Calculated properties

orthorhombic KPd2F5 (Pnma), temp. 300 K
functional: DFT (r2SCAN)
percentage ratio of third-order to harmonic forces under classical thermal sampling: 24
percentage share of four-phonon interactions in the scattering of heat-conducting phonons: 23
percentage contribution of tunneling to thermal conductivity: 38

tetragonal Rb2CoH5 (P4/mmm)
functional: DFT (r2SCAN)
conduction-band effective mass: 0.82 mₑ

tetragonal Ba2SrCa (P4mm)
functional: DFT-PBEsol
remark: doubtful
c-axis Drude plasma frequency: 1.875 eV

xenotime YPO4 (I41/amd), on the r2SCAN structure
functional: GLLB-SC
calculated energy band gap: 10.09 eV
experiment: optical gap = 8.55 eV (powder, 7 K, exciton peak in VUV luminescence excitation spectrum)

Li5AlO4 (Pmmn)
functional: DFT (r2SCAN)
ε∞ (r2SCAN): 2.65

monoclinic ScPSe4 (C2/m)
functional: r²SCAN+rVV10
mean atoms-in-molecules (AIM) basin volume for Sc: 10.9 Å^3
mean atoms-in-molecules (AIM) basin volume for P: 14.8 Å^3
mean atoms-in-molecules (AIM) basin volume for Se: 32.2 Å^3

tetragonal Ac2CuO4 (I4/mmm)
functional: DFT (r2SCAN)
ab-plane hole mass: 1.2 mₑ
hole mass parallel to the c-axis: 2.5 mₑ

orthorhombic Ca2PdPtSn4 (Amm2), (100) face, outermost layer half a plane of Sn, subsurface CaPd
functional: DFT (r2SCAN)
electron work function: 3.90 eV